DFT results

Compound, Symmetry, System, Method, Result, measured
SSeV, P-3m1, 2/2 SL, PBEsol+DMFT, electronic heat capacity coefficient γ 9.240 mJ/(mol K²), -
strontium magnesium ruthenium germanide SrMgRu2Ge2, P4mm, -, r2SCAN meta-GGA, energy above hull 53 meV/atom; cohesive energy 4.41 eV/atom; states at Fermi level 0.36 per eV per atom; unenhanced Sommerfeld coefficient 5.16 mJ/(mol K²); density 6.24 g/cm³, -
Hf3TiC2N2, P-6m2, -, PBEsol+DMFT, electronic heat capacity coefficient γ 6.304 mJ/(mol K²), -
AuSn2 in which lead replaces 3 of 16 tin atoms, -, -, r2SCAN meta-GGA, volume change on forming from the elements 2.49 %; heat of formation -0.140 eV/atom; energy above competing phases 0.016 eV/atom, -
Nb, Im-3m, -, GGA-PBEsol, mean linear thermal expansion coefficient at 300 K 7.405 10⁻⁶/K; mean Grüneisen parameter at 300 K 1.711; heat capacity at constant pressure at 300 K 25.09 J/(mol K); entropy at 298.15 K 35.54 J/(mol K), "linear thermal expansion coefficient = 7.31 10⁻⁶/K (bcc, 291 to 573 K), Grüneisen parameter = 1.59 (bcc), heat capacity = 25.1 J/(mol K) (300 K), standard entropy = 36.4 J/(mol K) (298.15 K, evaluated compilation)"
intermetallic Ca3Pd5In6, Pmmn, -, r2SCAN meta-GGA, energy above hull 24 meV/atom; cohesive energy 3.63 eV/atom; states at Fermi level 0.49 per eV per atom; unenhanced Sommerfeld coefficient 16.2 mJ/(mol K²); density 7.41 g/cm³, -
Th2Co, C2/m, -, r2SCAN meta-GGA, energy above hull 7 meV/atom; cohesive energy 5.67 eV/atom; states at Fermi level 0.89 per eV per atom; unenhanced Sommerfeld coefficient 6.33 mJ/(mol K²); density 11.81 g/cm³; formation energy with spin-orbit coupling -0.151 eV/atom, -
IrS6Sb3, P21/m, -, r²SCAN+rVV10, isochoric heat capacity (50 K) 68 J/(mol K); isochoric heat capacity (100 K) 137 J/(mol K); isochoric heat capacity (200 K) 206 J/(mol K); isochoric heat capacity (298 K) 228 J/(mol K); isochoric heat capacity (600 K) 244 J/(mol K); isochoric heat capacity (1000 K) 247 J/(mol K), -
intermetallic MgMnAu4Al2, R-3m, -, r2SCAN meta-GGA, energy above hull 29 meV/atom; cohesive energy 3.66 eV/atom; states at Fermi level 0.25 per eV per atom; unenhanced Sommerfeld coefficient 4.72 mJ/(mol K²); density 11.68 g/cm³; formation energy with spin-orbit coupling -0.447 eV/atom, -
filled skutterudite As12LaRu4, Im-3, -, r2SCAN meta-GGA, isochoric heat capacity (50 K) 88 J/(mol K); isochoric heat capacity (100 K) 243 J/(mol K); isochoric heat capacity (200 K) 364 J/(mol K); isochoric heat capacity (298 K) 394 J/(mol K); isochoric heat capacity (600 K) 416 J/(mol K); isochoric heat capacity (1000 K) 422 J/(mol K), -
intermetallic IrNi4(101) surface, I4/m, t_film = 9.0 Å, PBEsol+DMFT, electronic heat capacity coefficient γ 47.550 mJ/(mol K²), -
barium copper oxide BaCu4O4, P4/nbm, -, r²SCAN+U, energy above hull 107 meV/atom; states at Fermi level 0.34 per eV per atom; unenhanced Sommerfeld coefficient 7.29 mJ/(mol K²); density 5.73 g/cm³, -